DFT results

Rb2SnAs2 [Ibam, orthorhombic] was studied in HSE06 + SOC, where its intrinsic electron or hole concentration at 900 K equals 5.7e+15 per cm³.

Sc2Ti3Co2 [C2/m, monoclinic] was studied in r2SCAN meta-GGA, where its average Bader volume of Sc equals 12.9 Å³, its average Bader volume of Ti equals 15.3 Å³ and its average Bader volume of Co equals 23.2 Å³.

Pr3WO6(BO3) [P63, hexagonal] was studied in r2SCAN meta-GGA, where its vibrational Helmholtz free energy at 50 K equals 74 meV per atom, its vibrational Helmholtz free energy at 100 K equals 72 meV per atom, its vibrational Helmholtz free energy at 200 K equals 62 meV per atom, its vibrational Helmholtz free energy at 298 K equals 46 meV per atom, its vibrational Helmholtz free energy at 600 K equals -41 meV per atom and its vibrational Helmholtz free energy at 1000 K equals -210 meV per atom.

A missing tungsten atom (VW) in WMoS4 [P-3m1, trigonal] was studied in r²SCAN+rVV10 with HSE06 band edges, where its (0/-) acceptor level above the valence band equals 0.40 eV, its (0/-) acceptor level below the conduction band equals 0.95 eV, its (-/2-) double acceptor level above the valence band equals 0.70 eV and its (-/2-) double acceptor level below the conduction band equals 0.65 eV.

Within HSE06 + SOC, the junction between AlP and Al0.4375Ga0.5625As0.9375Sb0.0625, coherently strained to (001)-oriented GaAs is found to have a ΔE_c (Al0.4375Ga0.5625As0.9375Sb0.0625 relative to AlP) of 0.696 eV, a ΔE_v (AlP relative to Al0.4375Ga0.5625As0.9375Sb0.0625) of -0.817 eV, a calculated energy gap of AlP of 1.89 eV and a calculated energy gap of Al0.4375Ga0.5625As0.9375Sb0.0625 of 1.77 eV.

Within r²SCAN+rVV10, Rh(001) on MoN-terminated δ-MoN-type MoN(11−20) is found to have a work of interfacial separation per unit area of 4.34 J/m^2, a work of adhesion (capped at twice the metal surface energy) of 4.34 J/m^2, a Young contact angle θ_Y of 65.8 deg and an interfacial separation of 1.91 angstrom.

Within r2SCAN meta-GGA, CaLaIrGe2 [C2/m, monoclinic] is found to have a shortest Ir–Ge bond length of 2.47 angstrom, a shortest Ca–Ge bond length of 3.04 angstrom and a shortest La–Ge bond length of 3.16 angstrom.

Within r²SCAN+rVV10, K2AgZnBr5 [Cmc21, orthorhombic] is found to have a splitting of the top two valence bands of 0.00 eV.

Within DFT (PBEsol), TiNb3C4 [Pmm2] is found to have a lowest Γ-point phonon frequency excluding acoustic modes (imaginary reported as negative) of -94.80 cm^-1.

Within r2SCAN meta-GGA, Ca2PtGa2 [C2/m] is found to have a B_0 of 56 GPa.

Within r2SCAN meta-GGA, LaCeO2S [P3m1, trigonal] is found to have a saturation magnetization of 0.12 T.

Within r2SCAN meta-GGA, Pd3Se [Cmcm] is found to have a rigidity modulus of 30 GPa and a modulus of elasticity in tension of 81 GPa.

Within r²SCAN+rVV10, hexagonal LaGa2(0001)/α-Al(111) is found to have an interface separation energy of 2.13 J/m^2, a minimum interfacial distance of 3.09 angstrom and a contact potential difference Φ(LaGa2) − Φ(Al) of -0.695 eV.

ScNb2Al4 [I4/mmm, tetragonal] was studied in r2SCAN meta-GGA, where its E_form equals -0.44 eV per atom.

HfCuSn [P63mc, hexagonal] (+1% uniaxial strain along [1-100]) was studied in DFT (PBEsol), where its volume equals 18.0 Å³/atom.

Mn5Ga6 [C2/m, monoclinic] was studied in PBEsol+DMFT at 600 K with a fixed double counting, paramagnetic, where its DMFT-calculated electronic gap of the paramagnet equals 0.0 eV, its maximum instantaneous local moment along a single axis (DMFT) equals 3.32 μB and its largest persistent on-site moment along one axis in the paramagnetic DMFT solution equals 3.08 μB.

Within HSE06 hybrid DFT, Mg7S2Se3Te2 [R3m, rhombohedral] is found to have an electron effective mass m* of 0.23 m0.

Within r²SCAN+U, with independent particles, NiPd3O4 [Cmmm, orthorhombic] is found to have an extinction coefficient k of the film at 365 nm of 1.52 and a real part of the film's complex refractive index at 365 nm of 2.57.

HfWV2C4 [C2/m, monoclinic] was studied in DFT (PBEsol), where its volume equals 10.0 Å³/atom.

Within PBEsol on HSE06 bands, electrons in 4H-SiC [P63mc] (remark: The power factor isn't converged with the carriers' mesh of wavevectors) is found to have an a-axis conductivity mass at 300 K of 0.38 m0 and a conductivity effective mass along the c axis at 300 K of 0.33 m0.

Within r²SCAN with HSE06 band edges, lithium substituting for strontium (LiSr) in monoclinic SrNb2O6 (in the growth that favours it most) is found to have a formation energy in the +3 charge state with the Fermi level at the valence band maximum of -1.11 eV and a formation energy in the -1 charge state with the Fermi level at the valence band maximum of 3.46 eV.

Ca4MgPd3 [I4/mcm, tetragonal] was studied in r2SCAN meta-GGA, where its N_3d(E_F) of Ca in states/(eV·Ca atom) equals 0.35 and its N_4d(E_F) of Pd in states/(eV·Pd atom) equals 0.096.

double perovskite Ca2FeOsO6 [P21/c, monoclinic] was studied in r²SCAN+U, where its Curie temperature equals 243 K, its MFA critical temperature T_c equals 442 K, its Θ_CW equals -723 K, its magnon bandwidth equals 69 meV, its spin stiffness D equals 214 meV Å² and its exchange stiffness parameter equals 1.5 pJ/m. Measurements on Ca2FeOsO6 (P21/c) find a Curie temperature of 320 K.

MgZnO2 [P-4m2, tetragonal] was studied in WC, where its calculated bandgap energy equals 1.66 eV. In experiments on Mg0.5Zn0.5O (alloy), the band gap is 4.5 eV (film, metastable solid solution).